{"formula": "TaS3 (P21/m, 24 atoms per cell, 293 K, diffraction)", "source": "experimental", "cell volume V [Å³]": 445.2}
{"formula": "PrHSO5 (P21/c, 32 atoms per cell, 90 K, diffraction)", "source": "experimental", "cell volume V [Å³]": 369.6}
{"formula": "AuCu3 (auricupride, Pm-3m, Z = 1, synthetic)", "source": "experimental", "cell volume V [Å³]": 52.86}
{"formula": "Ti (β, bcc, Im-3m, 2 atoms per cell, phase stable above 900 C)", "source": "experimental", "cell volume V [Å³]": 36.93}